Calculated properties

Q: What does HSE06 give for monoclinic LiBe2(BO3)F2 [C2]?
A: The calculated min. direct gap is 7.47 eV.

Q: What does a learned potential, harmonic, on a structure that the potential relaxed and DFT didn't give for TlCaI3 [Pnma]?
A: The lowest zone-center optical phonon frequency (MLIP, imaginary shown as negative) is 14 cm-1, the ω_max(Γ) (MLIP, no LO-TO splitting) is 225 cm-1, the phonon ω_min over cell-doubling q (ML potential, < 0 if imaginary) is 10 cm-1, the imaginary soft-mode frequency from an ML potential (most negative value, 0 if none) is 0 cm-1, the maximum phonon frequency (machine-learning potential) is 228 cm-1 and the first moment of the normalised phonon DOS from a machine-learned potential is 81 cm-1.

Task: estimate the r2SCAN result for cubic YbRuH3 [Pm-3m] (remark: the magnetic order is undecided).
Answer: net magnetization 0.04 Bohr magnetons per atom

Task: estimate the HSE06 result for trigonal K2ZrAs2Se6 [P-3].
Answer: calculated min. direct gap 2.30 eV

Q: What does PBEsol give for a neutral interstitial xenon atom (Xe_i) in rhombohedral ScGaAl2Se6 [R3] (cell size N_atoms = 40) (remark: doubtful)?
A: The calculated largest gap near E_F is 0.390 eV.

Q: What does optB88-vdW give for monoclinic LiCuO2 [C2/m] (2.5 GPa)?
A: The lowest zone-centre optic mode frequency (negative when imaginary) is 189.5 cm-1.

Task: estimate the PBE result for tetragonal SrUAu6Si2 [P4mm].
Answer: largest atomic magnetic moment 2.58 Bohr magnetons, magnetisation μ_0M 0.00 T, unsigned degree of spin polarisation at E_F 0.0 % and E(lowest non-FM order) − E(FM) -120 meV per magnetic atom

Q: What does HSE06 give for orthorhombic InBr [Cmcm]?
A: The calculated band gap E_g is 1.21 eV.
In the lab, it shows a band gap of 2.13 eV (single crystal, 2 K, wavelength-modulated absorption).

Q: What does an optimally tuned hybrid (PBE-based) give for Sr2GaSbO6 [I4/m]?
A: The tuned amount of Fock exchange in the short range is 26.7 % and the spread of the WF selected for tuning is 1.06 Å².

Task: estimate the LDA result for cubic BaCd3O4 [Pm-3m] (remark: doubtful: the cell and its end members may not have kept one structure).
Answer: mixing enthalpy with respect to Fm-3m CdO and Fm-3m BaO 196.1 meV per atom

Task: estimate the PBEsol+DMFT at 600 K with a fixed double counting result for monoclinic FeTiCl4 [C2/m] (double counting: fixed, kelvin: 600).
Answer: percentage of magnetic-ion-derived states at the poorer edge of the DMFT gap E_g, reported as 0 if E_g is zero or set by a wide band 70 %

Q: What does PBEsol give for bcc Fe [Im-3m]?
A: The mean spin polarization of the phonon-limited electrical conductivity is 21 %, the maximum spin polarization of the phonon-limited current over all directions is 21 %, the magnitude of the mean spin polarization P of the phonon-limited conductivity is 21 % and the electron-phonon resistivity at 300 K along the direction of highest conductivity is 5.92 μΩ·cm.